Task: estimate the DFT-PBE result for LuBaNaCl6 [P-31c].
Answer: volume 31.6 Å^3/atom

Q: What does DFT-r2SCAN give for Pt9La3H [R3m] (without spin polarization)?
A: The volume is 18.2 Å^3/atom.

Task: estimate the DFT-r2SCAN result for D019 YAl3 [P63/mmc].
Answer: volume 19.6 Å^3/atom

Task: estimate the DFT-PBE result for MnW [Pm-3m].
Answer: volume 13.6 Å^3/atom

Q: What does PW91 give for sphalerite ZnSe?
A: The volume is 23.4 Å^3/atom.
When it is measured, the volume is 22.55 Å³/atom (diffraction).

Q: What does DFT-r2SCAN give for WLiN2 [P63/mmc]?
A: The volume is 9.6 Å^3/atom.

Q: What does CHGNet 0.3.0 (machine-learned potential) give for Ni2LaSi2 [I4/mmm]?
A: The volume is 16.4 Å^3/atom.

Task: estimate the DFT-PBEsol result for halite (NaCl).
Answer: volume 21.9 Å^3/atom
When it is measured, the volume is 22.19 Å³/atom (diffraction).

Q: What does DFT-r2SCAN give for HgNa2F6 [P-1]?
A: The volume is 14.5 Å^3/atom.

Q: What does vdW-DF-cx give for NbTi2HfN4 [P-6m2]?
A: The volume is 10.2 Å^3/atom.

Task: estimate the DFT-PBEsol result for LaScSb [I4/mmm].
Answer: volume 27.6 Å^3/atom

Task: estimate the DFT-r2SCAN result for MgSr2PoO6 [R-3].
Answer: volume 13.3 Å^3/atom